Task: estimate the DFT (PBEsol) result for monoclinic LaBiO₃ (C2/m).
Answer: volume 17.8 A^3/atom

Q: What does r2SCAN meta-GGA give for trigonal Nb₂PtS₆ (P3̄m1)?
A: The volume is 20.7 A^3/atom.

Task: estimate the r2SCAN meta-GGA result for orthorhombic Sc₂Ir₃Ga₉ (Cmcm).
Answer: volume 15.8 A^3/atom

Task: estimate the r2SCAN+rVV10 result for triclinic Ba₄N (P1̄).
Answer: volume 48.2 A^3/atom

Q: What does DFT-LDA give for CaLuS2 (P4/mmm)?
A: The volume is 19.5 A^3/atom.

Task: estimate the r2SCAN+rVV10 result for monoclinic Bi(NO₃)(SeO₃) (C2/c).
Answer: volume 13.5 A^3/atom

Task: estimate the r2SCAN meta-GGA result for cubic PdAl₂ (Fm3̄m).
Answer: volume 17.1 A^3/atom

Task: estimate the r2SCAN+rVV10 result for Rb4As2Se5 (Cm).
Answer: volume 36.5 A^3/atom

Task: estimate the r2SCAN meta-GGA result for rhombohedral TlMg(SO₄)₂ (R3̄).
Answer: volume 12.1 A^3/atom

Task: estimate the r2SCAN meta-GGA result for orthorhombic Sm₄Ni₃Rh (Pmm2).
Answer: volume 21.1 A^3/atom

Task: estimate the revPBE result for calcite-type GaBO₃.
Answer: volume 9.1 A^3/atom
Measurements on GaBO3 (R-3c) find a volume of 8.53 Å³/atom (100 K, diffraction).

Task: estimate the r2SCAN+rVV10 result for rhombohedral CsLi₂PuBr₆ (R3).
Answer: volume 30.4 A^3/atom